Computed values

compound & symmetry & system & method & result & measured \\
\hline
Al$_{2}$Ga$_{3}$P$_{4}$Sb & R3m, rhombohedral & - & GGA-PBEsol & lowest optical phonon at the zone centre (negative if imaginary) 43.17 cm⁻¹ & - \\
scacchite (MnCl$_{2}$) & - & - & r2SCAN+D4 & lattice constant a 3.668 Å; lattice constant c 17.611 Å & a = 3.71 Å \\
BaSi$_{2}$O$_{2}$N$_{2}$ & Cmc2$_{1}$, orthorhombic & - & r²SCAN & hole mass (along a) 2.6 m_e; hole mass (along b) 2.7 m_e; hole mass (along c) 3.2 m_e & - \\
garnet-type Ca$_{3}$Zn$_{3}$Te$_{2}$O$_{12}$ & - & N-for-O substitution, in the growth that favours it most & r2SCAN with HSE06 band edges & formation energy with Fermi level in mid gap 3.74 eV & - \\
Ba$_{2}$ZnBiAs & P2$_{1}$/m, monoclinic & - & HSE06+SOC & undoped Seebeck coefficient (third, 300 K) 161 μV/K; undoped Seebeck coefficient (third, 600 K) 29 μV/K; undoped Seebeck coefficient (third, 900 K) -43 μV/K & - \\
Ba$_{3}$Ga$_{4}$Ge$_{4}$ & C2/m, monoclinic & - & r²SCAN & absorption of a small sphere in water (400 to 700 nm) 14 μm²/μm³; absorption of a small sphere in water (700 to 1350 nm) 5.8 μm²/μm³ & - \\
PaRuP & P$\bar{6}$m2, hexagonal & - & r²SCAN & states at the Fermi level 0.48 per eV per atom & - \\
Ba$_{4}$GaO(110) surface & Pmn2$_{1}$, orthorhombic & 12.4 Å film & HSE12s & density of states within about 0.2 eV of the Fermi level 0.777 states/eV per atom & - \\
LaSc$_{2}$H$_{3}$At$_{6}$ & Cm, monoclinic & - & rVV10 & hole mass (harmonic mean over directions) 1.317 m_e; shear modulus (Hill average) 10.93 GPa; Young's modulus (Hill average) 29.12 GPa; Poisson's ratio (Hill average) 0.332 & - \\
SrLaGa$_{4}$ & Immm, orthorhombic & - & r²SCAN & mean Bader charge (Sr) 1.37 e; mean Bader charge (La) 1.50 e; mean Bader charge (Ga) -0.72 e & - \\
HfSn$_{2}$PtSe$_{8}$ & Cm, monoclinic & atomically thin sheet, 2 layers & HSE06+D3 & surface electron affinity 4.8 eV & - \\
hexagonal WSi$_{2}$ & - & Si 2p3/2 XPS peak & HSE & binding energy from the valence band top 100.37 eV & - \\